Calculated properties

Calculations on magnesium tin cadmium telluride (MgSn2CdTe4) (P2/m, no. 10) with WC yield an average volume per atom of 29.2 A^3/atom.
Calculations on GeHf3Si2Zr3 (P-62m, no. 189) with r²SCAN yield an average volume per atom of 19.6 A^3/atom.
Calculations on calcium indium germanide (CaIn2Ge2) (P-3m1, no. 164) with r²SCAN yield an average volume per atom of 25.1 A^3/atom.
Calculations on niobium molybdenum chromium carbide (NbMoCr3C2) (Cm, no. 8) with GGA-PBEsol yield an average volume per atom of 10.5 A^3/atom.
Calculations on Ge13S3Te10 (R3, no. 146) with r2SCAN+rVV10 yield an average volume per atom of 26.0 A^3/atom.
With r²SCAN, we obtain for magnesium molybdenum nitride (Mg3MoN4) (P-1, no. 2) an average volume per atom of 10.6 A^3/atom.
With PET-OMAD-S (machine-learned potential), we obtain for the La-Rh-Al compound LaRhAl5 (P4/mmm, no. 123) an average volume per atom of 18.8 A^3/atom.
With LAK, we obtain for niobium carbide (Nb2C) (P-3m1, no. 164) (+0.8% biaxial strain parallel to (10-10)) an average volume per atom of 14.9 A^3/atom.
With GGA-PBEsol, we obtain for InGaP2 (Cm) an average volume per atom of 22.6 A^3/atom.
With r2SCAN+U, we obtain for lanthanum copper oxide (La8Cu7O19) (C2/c, no. 15) an average volume per atom of 13.1 A^3/atom.
Calculations on the Ca-Sc-In compound CaSc2In3 (P4/mmm, no. 123) with r²SCAN yield an average volume per atom of 24.1 A^3/atom.
Calculations on the Ti-Ru-Ag-Al compound TiRu2AgAl2 (Cmmm, no. 65) with r2SCAN+SOC yield an average volume per atom of 14.3 A^3/atom.
Calculations on potassium scandium oxide (KScO2) (P63/mmc, no. 194) with GGA-PBEsol yield an average volume per atom of 13.5 A^3/atom.
Calculations on the Sc-Pt-Ga compound Sc3Pt8Ga19 (P63/mmc, no. 194) with r²SCAN yield an average volume per atom of 16.8 A^3/atom.
Experimentally, BaSb2O6 (P-31m) has a volume of 15.59 Å³/atom (294 K, diffraction). Calculations on BaSb2O6 (P-31m) with PBE0 yield an average volume per atom of 15.8 A^3/atom.
Experiment gives CO2 (Pa-3) at ambient pressure a volume of 14.82 Å³/atom (150 K, diffraction). With rVV10, we obtain for CO2 (Cmce) (at 2 GPa) an average volume per atom of 12.3 A^3/atom.
With r²SCAN, we obtain for Ti6ON2 (P-31m) an average volume per atom of 12.3 A^3/atom.
Calculations on iron aluminum tin oxide (FeAl2SnO6) (P1, no. 1) with r2SCAN+U yield an average volume per atom of 9.9 A^3/atom.
When CrP (Pnma) is measured, the volume is 12.47 Å³/atom (diffraction). With CHGNet 0.3.0 (machine-learned potential), we obtain for chromium phosphide (CrP) (I41md, no. 109) an average volume per atom of 12.5 A^3/atom.
With PET-OMat-S (machine-learned potential), we obtain for titanium nickel germanide (Ti3Ni4Ge4) (Immm, no. 71) (3 GPa) an average volume per atom of 13.8 A^3/atom.
Measurements on Ni2SnU (Fm-3m) find a volume of 17.05 Å³/atom (diffraction). Calculations on cubic Ni2SnU with LDA yield an average volume per atom of 15.8 A^3/atom.
With r2SCAN+rVV10, we obtain for a random alloy of InAs0.489Sb0.511 (F-43m) an average volume per atom of 31.3 A^3/atom.
In the lab, CCaO3 (Pnma) shows a volume of 11.35 Å³/atom (diffraction). With r²SCAN, we obtain for aragonite CCaO3 an average volume per atom of 11.2 A^3/atom.
Calculations on FeO4Sb (I41/a, no. 88) (6 GPa) with SevenNet-l3i5 (machine-learned potential) yield an average volume per atom of 10.5 A^3/atom.